MgAlO(BO$_{3}$) (Pmc2$_{1}$, No. 26) | a hybrid's calculation of manganese's light (HSE06 ΔSCF on r2SCAN+U's structure, scaled to measurement) | Mn²⁺ photoluminescence (PL) energy: 1.44 eV
Ba$_{2}$Ta$_{6}$O$_{15}$(TeO$_{3}$)$_{2}$ (C2/m, No. 12) | DFT-r2SCAN | electron effective mass along b: 0.55 m₀ | effective mass of electrons at an angle of 5° to the crystallographic a axis: 1.4 m₀ | electron m* at 5° relative to the a–b plane normal: 3.0 m₀
Cu(CO)(HSO4) (P21/c) | r2SCAN+rVV10 | calculated bandgap: 3.64 eV
Zr6CrTe2 (P-62m) | DFT-r2SCAN | absolute value of the spin moment μ$_{S}$ at the Cr site (SOC included): 2.62 μB
CrO$_{3}$ (Ama2, No. 40), fluorine incorporated on the oxygen sublattice (F$_\text{O}$), Wyckoff site 4b, x = 0.25, y = 0.28, z = 0.13 | DFT-HSE06 | (+/0) defect level above the top of the valence band: 1.36 eV | (+/0) defect level below the bottom of the conduction band: 2.06 eV
Rb4Mg3H10 (Cmce) | DFT-r2SCAN | energy above the convex hull: 0.0 meV/atom | E$_{coh}$ per atom: 2.19 eV per atom | theoretical density: 2.49 g/cc
Cs$_{2}$LiRuI$_{6}$ (P$\bar{3}$m1, No. 164) | r2SCAN+rVV10 (remark: the magnetic order is undecided) | total magnetic moment per atom: 0.00 Bohr magnetons per atom
Hf$_{5}$Zn$_{4}$Al (P4/mmm, No. 123) | DFT-r2SCAN | L*: 80 | colour parameter a*: -1 | b*: 0.00 | chroma in the CIE L*a*b* colour space: 1
Pt(NH$_{3}$)$_{2}$Cl$_{2}$ (P$\bar{1}$, No. 2) | r2SCAN+SOC | spin splitting ΔE$_{VB}$: 0.00 meV | valence-band spin-splitting constant: 0.00 eV Å | conduction band spin-splitting energy: 0.00 meV | SOC-induced spin-splitting parameter α (conduction band): 0.00 eV Å
Ba$_{2}$MgIr$_{4}$Si$_{4}$ (Cmcm, No. 63) | DFT-r2SCAN | V$_{zz}$(Ba): 12.3 ×10²¹ V/m² | EFG asymmetry (Ba): 0.21 | Ba quadrupolar coupling constant C$_{Q}$ (absolute value): 70.1 MHz | highest Ba NQR frequency: 35.3 MHz | V$_{zz}$(Mg): -3.26 ×10²¹ V/m² | EFG asymmetry (Mg): 0.26
Mg$_{2}$Ir$_{5}$AlSi$_{2}$ (P4/mbm, No. 127) | DFT-r2SCAN | absorptive part of the interband relative permittivity at 3 eV: 11 | absorptive part of the interband relative permittivity at 5 eV: 6.9
rhombohedral Th2Fe7 (R-3m) | DFT-r2SCAN | theoretical density: 9.86 g/cc | energy relative to competing phases: 35 meV/atom | E$_{coh}$ per atom: 4.91 eV per atom | N(E$_{F}$): 0.76 per eV per atom
GdScGeH (I4/mmm, No. 139) | DFT-r2SCAN | Ge quadrupolar coupling constant C$_{Q}$ (absolute value): 13.2 MHz | highest Ge NQR frequency: 2.20 MHz | V$_{zz}$(H): -0.16 ×10²¹ V/m² | EFG asymmetry (H): 0.00 | H quadrupolar coupling constant C$_{Q}$ (absolute value): 0.011 MHz | highest H NQR frequency: 0.009 MHz
Er$_{2}$Ni$_{3}$B$_{6}$ (Cmmm, No. 65) | DFT-r2SCAN | average net Bader charge per Er atom: 1.75 e | average net Bader charge per Ni atom: -0.14 e | average net Bader charge per B atom: -0.51 e
MgRuBi (P4/nmm, No. 129) | DFT-r2SCAN | G: 36.9 GPa | modulus of elasticity in tension: 95.8 GPa | Poisson's ratio: 0.30 | theoretical density: 8.90 g/cc | K: 78.1 GPa | universal anisotropy: 1.8
C18H16N2S4 (P21/c) | r2SCAN+rVV10 | energy above the convex hull: 171 meV/atom | E$_{coh}$ per atom: 4.95 eV per atom | theoretical density: 1.58 g/cc
Cs$_{2}$AuI (Cmcm, No. 63) | DFT-PBEsol | electron effective mass m*: 0.71 m₀
Ca$_{5}$Ir$_{19}$Si$_{12}$ (P$\bar{6}$2m, No. 189) | DFT-r2SCAN | Ca 3d PDOS at E$_{F}$ (states/eV/Ca atom): 0.21 | Ir 5d PDOS at E$_{F}$ (states/eV/Ir atom): 0.33 | Si 3p PDOS at E$_{F}$ (states/eV/Si atom): 0.18
NaInSe$_{2}$ (I$\bar{4}$2d, No. 122), with the lattice vectors of NaInS$_{2}$ | optB86b-vdW | calculated lowest direct band-gap energy E$_{dir}$: 1.674 eV
Li2InGaSe4 (I-4), at 6 GPa | DFT-r2SCAN | lattice parameter along the a axis: 5.644 Å | c: 11.01 Å | theoretical density: 4.870 g/cc | average nearest-neighbor distance: 2.396 Å | shortest bond length from In to its first coordination sphere: 2.542 Å | first-shell In bond distance (max.): 2.542 Å
ScInGaN3 (P3m1), -0.75% uniaxial strain along [0001] | DFT-r2SCAN | lattice parameter along the a axis: 3.182 Å | c: 7.621 Å | theoretical density: 6.747 g/cc | average nearest-neighbor distance: 2.212 Å | shortest bond length from In to its first coordination sphere: 2.290 Å | first-shell In bond distance (max.): 2.308 Å
beta-ZnB4O7 | DFT-r2SCAN | O rms displacement from equilibrium along a, ⟨u_a²⟩^(1/2), at 298 K: 0.060 Å | O rms displacement from equilibrium along b, ⟨u_b²⟩^(1/2), at 298 K: 0.059 Å | 298 K rms displacement ⟨u_c²⟩^(1/2) of oxygen atoms: 0.058 Å
Fr$_{2}$O$_{2}$ (Immm, No. 71) | r2SCAN+rVV10 | energy above the convex hull: 0.0 meV/atom | theoretical density: 7.22 g/cc | formation energy with SOC: -1.136 eV per atom
Ba$_{5}$BiAs$_{2}$ (I4/mcm, No. 140) | r2SCAN+rVV10 | V$_{zz}$(Bi): -2.73 ×10²¹ V/m² | EFG asymmetry (Bi): 0.00 | Bi quadrupolar coupling constant C$_{Q}$ (absolute value): 27.8 MHz | highest Bi NQR frequency: 4.64 MHz | EFG asymmetry (As): 0.99
ErFeIr (Imma, No. 74) | DFT-r2SCAN (remark: 4f levels left out) | calculated bandgap: 0.00 eV
amorphous Dy$_{0.9}$Al$_{0.1}$O$_{1.5}$/GaN heterojunction | r2SCAN with hybrid band edges (remark: a learned potential made the glass; 4f levels left out) | valence band offset (GaN relative to Dy$_{0.9}$Al$_{0.1}$O$_{1.5}$): 1.10 eV
BaRhInSn (R3m) | DFT-r2SCAN | elastic constant C$_{11}$: 104 GPa | elastic constant C$_{12}$: 55.1 GPa | elastic constant C$_{13}$: 37.7 GPa | elastic constant C$_{33}$: 62.0 GPa | elastic constant C$_{44}$: 25.3 GPa | elastic constant C$_{14}$: -2.3 GPa
SrGa$_{2}$GeO$_{6}$ (C2/c, No. 15) | DFT-r2SCAN | mean atoms-in-molecules (AIM) basin volume for Sr: 16.8 Å^3 | mean atoms-in-molecules (AIM) basin volume for Ga: 9.6 Å^3 | mean atoms-in-molecules (AIM) basin volume for Ge: 7.9 Å^3 | mean atoms-in-molecules (AIM) basin volume for O: 16.3 Å^3
LiY$_{4}$CuO$_{8}$ (Cmmm, No. 65) | r2SCAN shifted to the HSE06 gap | refractive index extrapolated to infinite wavelength: 2.07 | electronic contribution to the dielectric constant: 4.29 | real refractive index (589 nm): 2.16 | long-wavelength birefringence: 0.253 | birefringence at 589 nm: 0.334 | photon energy at which the direct absorption coefficient reaches 1 μm⁻¹: 2.85 eV
Rh$_{4}$PtGa$_{5}$ (P4/mmm, No. 123), (110)-oriented surface, film 8.3 angstroms in thickness | r2SCAN+SOC | E$_{vac}$ − E$_{F}$: 4.82 eV
Mg$_{14}$NiCu (Amm2, No. 38) | DFT-r2SCAN | V/N: 20.5 Å3/atom
Y$_{6}$In$_{5}$Al (Cmmm, No. 65) | DFT-r2SCAN | elastic constant C$_{11}$: 116 GPa | elastic constant C$_{12}$: 13.6 GPa | elastic constant C$_{13}$: 57.2 GPa | elastic constant C$_{22}$: 116 GPa | elastic constant C$_{23}$: 56.8 GPa | elastic constant C$_{33}$: 72.9 GPa